formula, source, formation enthalpy [kJ/mol]
"Li2TiO3 (C2/c, 298 K)", lab-measured, -1670
"Fe3(CO)12 (P21/c, 298 K)", lab-measured, -1849
HfAl (Cmcm), lab-measured, -79.79
"Li1.03In0.97 (Fd-3m, 298 K)", lab-measured, -51.6
"CaSi (Cmcm, powder, 298 K)", lab-measured, -99.21
Na2MoO4 (Fd-3m), lab-measured, -1470
"Cd3As2 (I41/acd, 298 K)", lab-measured, -39
"NiBi (P63/mmc, 298.15 K)", lab-measured, -7.4
"Rb2UO4 (I4/mmm, 298.15 K)", lab-measured, -1923
CaUO4 (R-3m), lab-measured, -2002
TeO2 (P41212), lab-measured, -322.7
"MgCO3 (R-3c, 298.15 K)", lab-measured, -1112